r2SCAN+U run on Mo2NaF6 in No. 67 finished: largest local moment = 2.12 Bohr magnetons, saturation magnetisation μ_0M_s = 0.02 T, unsigned degree of spin polarisation at EF = 13 %
r2SCAN run on Na4In2F in Cmmm finished: largest local moment = 0.09 Bohr magnetons, saturation magnetisation μ_0M_s = 0.00 T, unsigned degree of spin polarisation at EF = 0.0 %, magnetic energy difference ΔE = E_other − EFM (lowest-energy other order) = -21 meV per magnetic atom
r2SCAN run on CeCa2Si5 in No. 38 finished: largest local moment = 0.83 Bohr magnetons, saturation magnetisation μ_0M_s = 0.00 T, unsigned degree of spin polarisation at EF = 0.0 %, magnetic energy difference ΔE = E_other − EFM (lowest-energy other order) = -40 meV per magnetic atom
r2SCAN run on Ir2CrMnO5F3 in No. 31 finished: largest local moment = 4.21 Bohr magnetons, saturation magnetisation μ_0M_s = 0.00 T, unsigned degree of spin polarisation at EF = 0.0 %, magnetic energy difference ΔE = E_other − EFM (lowest-energy other order) = -10 meV per magnetic atom
r2SCAN run on InPd2Ba2 in No. 71 (remark: the magnetic order is undecided) finished: largest local moment = 0.04 Bohr magnetons, saturation magnetisation μ_0M_s = 0.03 T, unsigned degree of spin polarisation at EF = 31 %
r2SCAN+rVV10 run on Re3IrLi4O8F16 in No. 25 (remark: the magnetic order is undecided) finished: largest local moment = 0.52 Bohr magnetons, saturation magnetisation μ_0M_s = 0.06 T, magnetic energy difference ΔE = E_other − EFM (lowest-energy other order) = -1 meV per magnetic atom
r2SCAN run on AlY in No. 63 finished: largest local moment = 0.15 Bohr magnetons, saturation magnetisation μ_0M_s = 0.09 T, unsigned degree of spin polarisation at EF = 21 %, magnetic energy difference ΔE = E_other − EFM (lowest-energy other order) = 4 meV per magnetic atom
r2SCAN+rVV10 run on Co2TeO6 in P312 (remark: the magnetic order is undecided) finished: largest local moment = 2.83 Bohr magnetons, saturation magnetisation μ_0M_s = 0.52 T, unsigned degree of spin polarisation at EF = 100 %, magnetic energy difference ΔE = E_other − EFM (lowest-energy other order) = 5 meV per magnetic atom
r2SCAN run on Be4TaC3 in No. 156 (remark: the magnetic order is undecided) finished: largest local moment = 0.16 Bohr magnetons, saturation magnetisation μ_0M_s = 0.06 T, unsigned degree of spin polarisation at EF = 14 %
r2SCAN run on Mn7Ni2Sb8 in Cm finished: largest local moment = 3.91 Bohr magnetons, saturation magnetisation μ_0M_s = 0.88 T, unsigned degree of spin polarisation at EF = 18 %, magnetic energy difference ΔE = E_other − EFM (lowest-energy other order) = 27 meV per magnetic atom
r2SCAN run on LiTi2NbIn2 in P4/mmm (remark: the magnetic order is undecided) finished: largest local moment = 0.13 Bohr magnetons, saturation magnetisation μ_0M_s = 0.03 T, unsigned degree of spin polarisation at EF = 11 %, magnetic energy difference ΔE = E_other − EFM (lowest-energy other order) = 2.4 meV per magnetic atom
r2SCAN+rVV10 run on Mo2Na3Br9 in No. 8 finished: largest local moment = 2.21 Bohr magnetons, saturation magnetisation μ_0M_s = 0.17 T
r2SCAN+rVV10 run on ReAlCl8 in No. 63 (remark: the magnetic order is undecided) finished: largest local moment = 1.08 Bohr magnetons, saturation magnetisation μ_0M_s = 0.09 T, magnetic energy difference ΔE = E_other − EFM (lowest-energy other order) = 0.0 meV per magnetic atom
r2SCAN run on Pt3EuB in No. 99 finished: largest local moment = 6.53 Bohr magnetons, saturation magnetisation μ_0M_s = 0.00 T, unsigned degree of spin polarisation at EF = 0.0 %, magnetic energy difference ΔE = E_other − EFM (lowest-energy other order) = -12 meV per magnetic atom
r2SCAN+U run on CaFeO3 in R-3c finished: largest local moment = 3.48 Bohr magnetons, saturation magnetisation μ_0M_s = 0.87 T, unsigned degree of spin polarisation at EF = 100 %, magnetic energy difference ΔE = E_other − EFM (lowest-energy other order) = 11 meV per magnetic atom; vs measured: CaFeO3 (Pnma): ordered moment 3.5 μB (for Fe, the larger of two Fe moments, in a spiral model, at 15 K, by neutron diffraction, on a powder)
r2SCAN run on Ni3Fe2Na in No. 191 finished: largest local moment = 3.06 Bohr magnetons, saturation magnetisation μ_0M_s = 1.11 T, unsigned degree of spin polarisation at EF = 69 %, magnetic energy difference ΔE = E_other − EFM (lowest-energy other order) = 52 meV per magnetic atom
r2SCAN+U run on MnNaP2O7 in No. 1 finished: largest local moment = 3.37 Bohr magnetons, saturation magnetisation μ_0M_s = 0.00 T, magnetic energy difference ΔE = E_other − EFM (lowest-energy other order) = -2 meV per magnetic atom
r2SCAN run on Np2YCeO6 in No. 6 finished: largest local moment = 3.28 Bohr magnetons, saturation magnetisation μ_0M_s = 0.70 T, magnetic energy difference ΔE = E_other − EFM (lowest-energy other order) = 1 meV per magnetic atom
r2SCAN run on Cu2MgGd in No. 225 (remark: the magnetic order is undecided) finished: largest local moment = 7.14 Bohr magnetons, saturation magnetisation μ_0M_s = 1.22 T, unsigned degree of spin polarisation at EF = 2 %, magnetic energy difference ΔE = E_other − EFM (lowest-energy other order) = 0.0 meV per magnetic atom
r2SCAN+U run on VCrCsF5 in No. 74 (remark: the magnetic order is undecided) finished: largest local moment = 2.90 Bohr magnetons, saturation magnetisation μ_0M_s = 0.27 T, magnetic energy difference ΔE = E_other − EFM (lowest-energy other order) = -71 meV per magnetic atom
r2SCAN run on ReSnF6 in No. 225 finished: largest local moment = 1.50 Bohr magnetons, saturation magnetisation μ_0M_s = 0.00 T, magnetic energy difference ΔE = E_other − EFM (lowest-energy other order) = -1 meV per magnetic atom
r2SCAN run on TiCrH4 in C2/m finished: largest local moment = 2.60 Bohr magnetons, saturation magnetisation μ_0M_s = 0.00 T, unsigned degree of spin polarisation at EF = 0.0 %, magnetic energy difference ΔE = E_other − EFM (lowest-energy other order) = -341.8 meV per magnetic atom
r2SCAN+U run on NiCoF6 in P21/c finished: largest local moment = 3.12 Bohr magnetons, saturation magnetisation μ_0M_s = 0.00 T, magnetic energy difference ΔE = E_other − EFM (lowest-energy other order) = -19 meV per magnetic atom
r2SCAN run on YbRb2F4 in No. 64 finished: largest local moment = 0.16 Bohr magnetons, saturation magnetisation μ_0M_s = 0.01 T, magnetic energy difference ΔE = E_other − EFM (lowest-energy other order) = 1 meV per magnetic atom